First-principles data

At the HSEsol level, the (010) surface of BaScCuSe3 [P21/m] (4.0 Å film) shows a surface electron affinity of 2.7 eV.
At the HSE06 level, a huntite-type NdFe₃B₄O₁₂(112̄3) slab (O-terminated, with half a layer of O, Nd, half a layer of B, half a layer of O, O, BO, half a layer of Fe and O beneath, from the bulk band edges) (remark: 4f levels left out) shows a surface electron affinity of 3.9 eV.
According to HSE06, a GaInNAs(112̄0) slab [No. 160] (3.7 Å film) has a surface electron affinity of 3.5 eV.
According to HSE06, a NiFeTi₂Sb₂(101̄1) slab [No. 160] (Ti-terminated, with Sb and Fe beneath, from the bulk band edges) has a surface electron affinity of 2.6 eV.
According to r²SCAN+U, the (001) surface of Ni4Nb2O9 [Pbcn] (ending in half a plane of Ni over O, from the bulk band edges) has a surface electron affinity of 1.9 eV.
At the r2SCAN level, an YBa₄SbO₈(101) slab [No. 65] (O-terminated, with Ba₄YSbO₆ beneath, from the bulk band edges) shows a surface electron affinity of 0.4 eV.
According to r2SCAN, a BaTeO₄(001) slab [No. 14] (O-terminated, with Ba beneath, from the bulk band edges) has a surface electron affinity of 2.5 eV.
At the r2SCAN level, a half-Heusler PtYSb(311) slab (terminated by half a layer of Y, with Pt beneath, from the bulk band edges) shows a surface electron affinity of 3.0 eV.
At the r²SCAN+rVV10 level, a PdCs₂Sb₂(110) slab [No. 63] (Cs-terminated, with Sb and Cs beneath, from the bulk band edges) shows a surface electron affinity of 1.7 eV.
At the HSE06 level, a ZnMgSe₂(100) slab [No. 31] (6.1 Å film) shows a surface electron affinity of 3.2 eV.
According to r²SCAN+rVV10, a rocksalt PbTe(100) slab (PbTe-terminated, with PbTe beneath, from the bulk band edges) has a surface electron affinity of 3.8 eV. As measured, PbTe (Fm-3m) has a surface electron affinity of 4.6 eV (photoemission).
According to HSE06, a C₉H₇AgBF₄N₇(101) slab [No. 11] (terminated by 2 F, with F, B, 4 H and 4 C beneath, from the bulk band edges) has a surface electron affinity of 3.7 eV.
According to HSE06, the (111) surface of Sr3WO6 [C2/m] (ending in O over O and O, from the bulk band edges) has a surface electron affinity of 2.0 eV.
According to HSE06, the (105) surface of Ba5Se4S [Immm] (ending in Ba5Se4S over Ba5Se4S, from the bulk band edges) has a surface electron affinity of 2.1 eV.
According to HSE06, a Nb₂ZnSr₃O₉(112̄1) slab [No. 164] (terminated by O (out of NbO₂), with SrO, NbO (out of NbO₂) and SrO beneath, from the bulk band edges) has a surface electron affinity of 1.8 eV.
At the r2SCAN level, the (100) surface of celestine (SrSO₄) [No. 62] (O-terminated, with Sr beneath, from the bulk band edges) shows a surface electron affinity of -0.7 eV.
According to r²SCAN+U, a V₆Fe₄Ca₃O₂₄(001) slab [No. 2] (FeO₂-terminated, with V beneath, from the bulk band edges) has a surface electron affinity of 4.9 eV.
At the r2SCAN level, a two-dimensional structure of Ge₂SSe₃ (remark: doubtful) shows an electron affinity of 5.8 eV.
At the HSE06 level, a Zn₂SeS(001) slab [No. 115] (terminated by half a layer of Zn, with Se beneath, from the bulk band edges) shows a surface electron affinity of 3.2 eV.
According to r2SCAN, a Cd₂SiP₄O₁₄(100) slab [No. 15] (Cd-terminated, with O beneath, from the bulk band edges) has a surface electron affinity of 2.5 eV.
According to HSE06, an IrCuSiS₄(101) slab [No. 74] (terminated by half a layer of Si, with Cu beneath, from the bulk band edges) has a surface electron affinity of 3.9 eV.